PBEsol+DMFT gives Ti2Te3 [R-3] an electronic specific heat coefficient of 11.100 mJ/(mol K²).
PBEsol+DMFT predicts that the (001) facet of westerveldite (FeAs) (film 5.9 angstroms in thickness) (remark: not the ground state) has an electronic specific heat coefficient of 29.62 mJ/(mol K²).
r2SCAN+rVV10 predicts that K3TaS4 [Pnma] has a heat capacity at constant volume (50 K) of 77.6 J/(mol K), a heat capacity at constant volume (100 K) of 132.8 J/(mol K), a heat capacity at constant volume (200 K) of 171.2 J/(mol K), a heat capacity at constant volume (298 K) of 184.8 J/(mol K), a heat capacity at constant volume (600 K) of 195.2 J/(mol K) and a heat capacity at constant volume (1000 K) of 198.4 J/(mol K).
r2SCAN gives the Mn-Fe-Ga compound MnFe2Ga3 [Cmmm, #65] an energy above the hull (EAH) of 9 meV/atom, a cohesive energy per atom of 3.67 eV/atom, a density of states at the Fermi level of 0.43 per eV per atom, an unrenormalized Sommerfeld coefficient γ0 of 6.06 mJ/(mol K²) and a crystal density of 7.86 g/cm3.
PBEsol+DMFT gives LiRuO3 (lithium ruthenium oxide) [Pnma, #62] an electronic specific heat coefficient of 13.930 mJ/(mol K²).
r2SCAN+rVV10 predicts that MnGeS3 [P21/c, #14] has an entropy of lattice vibrations at 50 K of 18.0 J/(mol K), an entropy of lattice vibrations at 100 K of 50.0 J/(mol K), an entropy of lattice vibrations at 200 K of 107.5 J/(mol K), an entropy of lattice vibrations at 298 K of 149.5 J/(mol K), an entropy of lattice vibrations at 600 K of 231.5 J/(mol K) and an entropy of lattice vibrations at 1000 K of 294.0 J/(mol K).
r2SCAN predicts that ZnTa2O6 [Imm2] has an entropy of lattice vibrations at 50 K of 14.4 J/(mol K), an entropy of lattice vibrations at 100 K of 47.7 J/(mol K), an entropy of lattice vibrations at 200 K of 121.5 J/(mol K), an entropy of lattice vibrations at 298 K of 183.6 J/(mol K), an entropy of lattice vibrations at 600 K of 317.7 J/(mol K) and an entropy of lattice vibrations at 1000 K of 426.6 J/(mol K).
LDA gives A15 Nb3Pt [Pm-3n] a softest optical mode frequency at q = 0 (negative if unstable) of 65.07 1/cm, a directionally averaged linear coefficient of thermal expansion (CTE) at 300 K of 6.351 ppm/K, an average Grüneisen parameter at 300 K of 1.867, a Cp (300 K) of 99.16 J/(mol K) and a S(298.15 K) of 143.36 J/(mol K).
r2SCAN gives CaNiGe2Si [I4mm, #107] an energy above the hull (EAH) of 88 meV/atom, a cohesive energy per atom of 4.27 eV/atom, a density of states at the Fermi level of 0.32 per eV per atom, an unrenormalized Sommerfeld coefficient γ0 of 3.80 mJ/(mol K²) and a crystal density of 5.20 g/cm3.
r2SCAN+DMFT at 600 K with a fixed double counting gives the Hf-Ni-Ga compound Hf2NiGa3 [Cm, #8] a minimum of the magnetic-ion character at the VBM and at the CBM (DMFT, 0 if gapless or if the gap is set by a wide band) of 0.00 % and an electronic heat capacity coefficient by DMFT of 5.76 mJ/(mol K²).
PBEsol+DMFT gives the Sc-Ru-Al-Sn compound Sc3RuAl3Sn2 [P-62m, #189] an electronic specific heat coefficient of 7.929 mJ/(mol K²).
a learned potential, harmonic, on a structure that the potential relaxed and DFT didn't gives NaCa2Ga2N2F [I4/mmm, #139] an upper edge divided by lower edge of the lowest-frequency gap in the phonon spectrum computed with a machine-learning force field (1 without a gap) of 1.07, a zero-point vibrational energy (ZPVE) from a machine-learning interatomic potential of 47.3 meV/atom and a harmonic lattice entropy at 298 K from ML force field phonons of 206.4 J/(mol K).
PBEsol predicts that MgGeAsP [I212121, #24] has a directionally averaged linear coefficient of thermal expansion (CTE) at 300 K of 3.406 ppm/K, an average Grüneisen parameter at 300 K of 0.394, a Cp (300 K) of 89.96 J/(mol K) and a S(298.15 K) of 119.32 J/(mol K).
PBEsol predicts that InBPAs [P3m1, #156] has a softest optical mode frequency at q = 0 (negative if unstable) of 61.75 1/cm, a directionally averaged linear coefficient of thermal expansion (CTE) at 300 K of 5.148 ppm/K, a linear thermal expansivity normal to the c-axis at 300 K of 5.239 ppm/K, a linear thermal expansion coefficient parallel to the c axis at 300 K of 4.965 ppm/K, an average Grüneisen parameter at 300 K of 0.681 and a Cp (300 K) of 84.28 J/(mol K).
PBEsol+DMFT gives CoPdPt [Imm2] (on the lattice of CoPdNi) an electronic specific heat coefficient of 33.21 mJ/(mol K²).
r2SCAN predicts that Y3Pt7Ge2 (yttrium platinum germanide) [Cmmm, #65] has an energy above the hull (EAH) of 0.0 meV/atom, a cohesive energy per atom of 6.09 eV/atom, a density of states at the Fermi level of 0.37 per eV per atom, an unrenormalized Sommerfeld coefficient γ0 of 10.4 mJ/(mol K²), a crystal density of 13.26 g/cm3 and a formation energy with SOC of -1.066 eV/atom.
r2SCAN+rVV10 predicts that Tl3CeSb2S6 [C2/m] has an energy above the hull (EAH) of 31 meV/atom, a cohesive energy per atom of 3.76 eV/atom, a density of states at the Fermi level of 0.04 per eV per atom, an unrenormalized Sommerfeld coefficient γ0 of 1.1 mJ/(mol K²), a crystal density of 6.24 g/cm3 and a formation energy with SOC of -0.762 eV/atom.
r2SCAN predicts that Cu13Ge3WS16 [P-43n] has an energy above the hull (EAH) of 3 meV/atom, a cohesive energy per atom of 4.00 eV/atom, a density of states at the Fermi level of 0.29 per eV per atom, an unrenormalized Sommerfeld coefficient γ0 of 22.1 mJ/(mol K²), a crystal density of 4.91 g/cm3 and a formation energy with SOC of -0.437 eV/atom.
r2SCAN+rVV10 gives amorphous Mg36Al35Hf29 oxide (remark: a learned potential made the glass) a S_vib at T = 300 K of 2.01 k_B per atom and an E_ZPE of 77.4 meV/atom.
r2SCAN predicts that A15 Ti3Pd has an energy above the hull (EAH) of 0.0 meV/atom, a cohesive energy per atom of 4.88 eV/atom, a density of states at the Fermi level of 0.86 per eV per atom, an unrenormalized Sommerfeld coefficient γ0 of 8.08 mJ/(mol K²) and a crystal density of 6.43 g/cm3.
r2SCAN predicts that KPrO2 (potassium praseodymium oxide) [R-3m, #166] has a heat capacity at constant volume (50 K) of 20.4 J/(mol K), a heat capacity at constant volume (100 K) of 48.4 J/(mol K), a heat capacity at constant volume (200 K) of 77.6 J/(mol K), a heat capacity at constant volume (298 K) of 88.4 J/(mol K), a heat capacity at constant volume (600 K) of 96.8 J/(mol K) and a heat capacity at constant volume (1000 K) of 98.8 J/(mol K).
r2SCAN gives La2ScPt3Si4 (lanthanum scandium platinum silicide) [P-4m2, #115] an energy above the hull (EAH) of 59 meV/atom, a cohesive energy per atom of 5.90 eV/atom, a density of states at the Fermi level of 0.40 per eV per atom, an unrenormalized Sommerfeld coefficient γ0 of 9.4 mJ/(mol K²), a crystal density of 8.81 g/cm3 and a formation energy with SOC of -1.133 eV/atom.
r2SCAN+rVV10 predicts that a-Si22.9Mg10.9Zr3.1Y1.9O52N9.2 (remark: a learned potential made the glass) has a S_vib at T = 300 K of 1.77 k_B per atom and an E_ZPE of 93.1 meV/atom.
r2SCAN gives Ti2MoPt [Fm-3m] a softest optical mode frequency at q = 0 (negative if unstable) of 185.3 1/cm, a directionally averaged linear coefficient of thermal expansion (CTE) at 300 K of 6.928 ppm/K, an average Grüneisen parameter at 300 K of 1.728, a Cp (300 K) of 93.76 J/(mol K) and a S(298.15 K) of 114.28 J/(mol K).
r2SCAN predicts that Sr3MgGeN4 [Pnna, #52] has an equilibrium volume at 300 K of 16.60 Å3/atom, a mass density at 300 K of 4.62 g/cm3, a bulk modulus K0 in the static approximation of 79 GPa, a bulk modulus K at T = 0 K of 77 GPa, a bulk modulus K at T = 300 K of 75 GPa and a constant-pressure heat capacity at 300 K of 185.4 J/(mol K). In the lab, it shows a volume of 16.37 Å³/atom (diffraction).
r2SCAN predicts that the Cr-Pd-Pt compound Cr2Pd5Pt5 [C2/m, #12] has an energy above the hull (EAH) of 22 meV/atom, a cohesive energy per atom of 4.85 eV/atom, a density of states at the Fermi level of 1.23 per eV per atom, an unrenormalized Sommerfeld coefficient γ0 of 34.8 mJ/(mol K²), a crystal density of 15.04 g/cm3 and a formation energy with SOC of -0.191 eV/atom.
r2SCAN+rVV10 predicts that amorphous Ta61Ge39 oxide (remark: a learned potential made the glass) has a S_vib at T = 300 K of 2.38 k_B per atom and an E_ZPE of 74.6 meV/atom.
r2SCAN predicts that Mn5B6 (manganese boride) [Cmmm, #65] has an energy above the hull (EAH) of 17 meV/atom, a cohesive energy per atom of 5.26 eV/atom, a density of states at the Fermi level of 0.29 per eV per atom, an unrenormalized Sommerfeld coefficient γ0 of 7.6 mJ/(mol K²) and a crystal density of 6.24 g/cm3.
r2SCAN+rVV10 gives InTaI6 (indium tantalum iodide) [C2/m, #12] an energy above the hull (EAH) of 78 meV/atom, a cohesive energy per atom of 2.96 eV/atom, a density of states at the Fermi level of 0.04 per eV per atom, an unrenormalized Sommerfeld coefficient γ0 of 0.80 mJ/(mol K²), a crystal density of 5.50 g/cm3 and a formation energy with SOC of -0.490 eV/atom.
ab initio molecular dynamics (r2SCAN, at a learned potential's melting point) predicts that the Sr-Sn compound Sr5Sn3 [I4/mcm, #140] has a melting enthalpy ΔHm from first-principles molecular dynamics of 152.0 kJ/mol, a volume expansion on melting ΔV/Vs of 7.3 %, a mean atomic volume of the crystal at the computed melting point from first-principles molecular dynamics of 41.03 Å3/atom, a mass density of the liquid phase from first-principles molecular dynamics at the computed melting point of 3.74 g/cm3, an average atomic diffusion coefficient in the melt at the calculated melting point (AIMD) of 2.0 10⁻⁵ cm²/s and a DFT-MD melt DOS(EF) at the computed melting point of 0.47 per eV and atom.
r2SCAN gives Sc2Pd3Al [P-3m1] an energy above the hull (EAH) of 14 meV/atom, a cohesive energy per atom of 4.92 eV/atom, a density of states at the Fermi level of 0.54 per eV per atom, an unrenormalized Sommerfeld coefficient γ0 of 7.68 mJ/(mol K²) and a crystal density of 7.27 g/cm3.
r2SCAN gives Mg10ZnIn6 [P-31m] an energy above the hull (EAH) of 62 meV/atom, a cohesive energy per atom of 2.01 eV/atom, a density of states at the Fermi level of 0.41 per eV per atom, an unrenormalized Sommerfeld coefficient γ0 of 16.7 mJ/(mol K²) and a crystal density of 4.28 g/cm3.